{"formula": "UBi2 (P4/nmm, Z = 2, diffraction)", "source": "lab-measured", "cell volume [Å³]": 176}
{"formula": "N2H14ZnMo2C6O8S4 (P21, 74 atoms per cell, 93 K, diffraction)", "source": "lab-measured", "cell volume [Å³]": 843.2}
{"formula": "IrTi3 (A15, Pm-3n, Z = 2)", "source": "lab-measured", "cell volume [Å³]": 125.7}
{"formula": "Mn (A12, I-43m, 58 atoms per cell, 293 K)", "source": "lab-measured", "cell volume [Å³]": 702.6}
{"formula": "KCl (cubic, Fm-3m, 8 atoms per cell)", "source": "lab-measured", "cell volume [Å³]": 249.2}
{"formula": "KGdP4O12 (P21/c, 72 atoms per cell, 293 K, diffraction)", "source": "lab-measured", "cell volume [Å³]": 975.9}
{"formula": "Zn3N2 (anti-bixbyite type, Ia-3, 80 atoms per cell)", "source": "lab-measured", "cell volume [Å³]": 930.6}
{"formula": "Y2Cu2O5 (Pna21, 36 atoms per cell, diffraction)", "source": "lab-measured", "cell volume [Å³]": 469.8}
{"formula": "ThCr2Ge2 (I4/mmm, 10 atoms per cell, powder X-ray diffraction)", "source": "lab-measured", "cell volume [Å³]": 182.9}
{"formula": "CeIr2 (Fd-3m, Z = 8, single crystal, single-crystal X-ray diffraction)", "source": "lab-measured", "cell volume [Å³]": 435.6}
{"formula": "CuBiMg (cubic fluorite-like, F-43m, 12 atoms per cell)", "source": "lab-measured", "cell volume [Å³]": 244.8}
{"formula": "YSi3Ni (Amm2, Z = 4, diffraction)", "source": "lab-measured", "cell volume [Å³]": 331.7}